SOGGA gives trigonal Sn3Br2I4 in P-3m1 a mean electron mass of 0.37 m_e.
r²SCAN gives tetragonal BaIr2Ga2B in P4/mmm a states at the Fermi level of 0.41 per eV per atom.
r²SCAN gives monoclinic FeRuTe4 in P2/m (calculated at 300 K) a lattice thermal conductivity of 18 W/(m K), an isotopically pure lattice thermal conductivity of 20 W/(m K), a lattice thermal conductivity in 100 nm grains of 9.8 W/(m K), a lattice thermal diffusivity of 10 mm²/s, an isochoric heat capacity of 1.76 MJ/(m³ K) and a heat capacity weighted anharmonic linewidth percent of frequency of 0.34.
r²SCAN gives the (112) face of orthorhombic CrNiP in Pnma a work function of 4.61 eV.
r2SCAN+rVV10 predicts that orthorhombic HgInGaTe4 in P2_12_12_1 has a net moment of 0.00 μB/atom.
r2SCAN+rVV10 gives cubic TiW(100) [bcc (100)]/cubic CdF2(111), coincidence cell 2 a shortest distance across of 1.87 Å and an interface dipole of -0.929 eV.
r2SCAN0 predicts that trigonal FeBr2 in P-3m1 has a net moment of 1.33 μB/atom. As measured, it has a saturation moment per atom of 1.416 μB (in a saturating field, 4.2 K, magnetization above the metamagnetic transition at 3.15 T).
r2SCAN+rVV10 predicts that monoclinic Ga3PTe3 in Cm has an elastic constant (C46) of 6.0 GPa.